Calculated properties

When LiCu3S2 (Ibam) is calculated with r2SCANh, the volume is 17.9 Å³/atom.
When YSc3Ni4Bi4 (P-43m) is calculated with DFT (PBEsol), the volume is 20.1 Å³/atom.
When CdPdMgLi (No. 216) is calculated with r2SCAN meta-GGA, the volume is 16.9 Å³/atom.
We ran r2SCAN+U+rVV10 on ReMnBr6 (No. 44) and found that its volume is 28.8 Å³/atom.
As measured, ScNaO2 (R-3m) has a volume of 11.77 Å³/atom (diffraction). When O3-ScNaO2 (No. 166) is calculated with PBE0, the volume is 11.7 Å³/atom.
When Co5Li (No. 189) is calculated with r2SCAN meta-GGA, the volume is 10.7 Å³/atom.
When MnPbO2 (No. 62) is calculated with r2SCAN+U, the volume is 17.5 Å³/atom.
When Ca2Ni3F12 (R-3) is calculated with r2SCAN+U, the volume is 12.7 Å³/atom.
We ran r2SCAN meta-GGA on PdMnCs2F6 (No. 225) and found that its volume is 16.3 Å³/atom.
Measurements on Zr2N2S (P63/mmc) find a volume of 14.47 Å³/atom (diffraction). When Zr2N2S (P63/mmc) is calculated with r2SCAN meta-GGA, the volume is 14.6 Å³/atom.
When Be3NiCo2 (No. 129) is calculated with r2SCAN meta-GGA, the volume is 8.5 Å³/atom.
In experiments on KHF2 (I4/mcm), the volume is 13.68 Å³/atom (diffraction). We ran SCAN on alpha-KHF2 (No. 140) and found that its volume is 13.0 Å³/atom.
Measurements on Ag2BaS2 (P-3m1) find a volume of 23.97 Å³/atom (diffraction). We ran r2SCAN meta-GGA on Ag2BaS2 (No. 164) and found that its volume is 24.1 Å³/atom.
Experiment gives unstrained Ga3Ni2 (P-3m1) a volume of 13.89 Å³/atom (diffraction). When Ga3Ni2 (No. 164) ((0001)-plane biaxial strain: +2%) is calculated with r2SCAN meta-GGA, the volume is 14.0 Å³/atom.
As measured, V2O5 (Pmmn) has a volume of 12.65 Å³/atom (diffraction). When V2O5 (No. 2) is calculated with r2SCAN meta-GGA, the volume is 12.9 Å³/atom.
We ran r2SCAN meta-GGA on RuMgNa2H6 (No. 225) and found that its volume is 9.6 Å³/atom.
When GdSbTe (P4/nmm) is calculated with r2SCAN+rVV10, the volume is 28.3 Å³/atom.
When polar corundum FeGaO3 is calculated with PET-OMat-S (machine-learned potential) (remark: not the ground state), the volume is 10.4 Å³/atom.
We ran r2SCAN meta-GGA on ZrInY3N4 (No. 129) and found that its volume is 15.7 Å³/atom.
When RuMnLa2O6 (No. 14) is calculated with r2SCAN+U, the volume is 12.8 Å³/atom.
We ran DFT (PBE) on Al3PSb2 (P3m1) and found that its volume is 26.8 Å³/atom.
Experimentally, PdF4 (Fdd2) has a volume of 12.57 Å³/atom (diffraction). We ran r2SCAN+rVV10 on PdF4 (Cmmm) and found that its volume is 11.6 Å³/atom.
When Tl2Se (No. 164) is calculated with rev-vdW-DF2, the volume is 32.7 Å³/atom.
We ran DFT (PBE) on LuBN (No. 63) and found that its volume is 11.0 Å³/atom.
When Zr2H (Pn-3m) is calculated with r2SCAN meta-GGA, the volume is 16.8 Å³/atom.
We ran r2SCAN+rVV10 on Pt2MoNb4Ta (No. 115) and found that its volume is 16.8 Å³/atom.
We ran DFT (PBE) on SmTaON2 (Pnma) and found that its volume is 12.8 Å³/atom.
When Pt4Ba2Sb2S (No. 164) is calculated with DFT (PBEsol), the volume is 23.7 Å³/atom.
We ran r2SCAN meta-GGA on LuCoTeO6 (P312) and found that its volume is 11.5 Å³/atom.
We ran r2SCAN meta-GGA on Nb2K3O6 (No. 139) and found that its volume is 15.7 Å³/atom.
When AlGaCu2Se4 (No. 31) (without spin polarization) is calculated with r2SCAN meta-GGA, the volume is 21.7 Å³/atom.
We ran r2SCAN+rVV10 on ZrHfAsBr2 (No. 156) and found that its volume is 24.3 Å³/atom.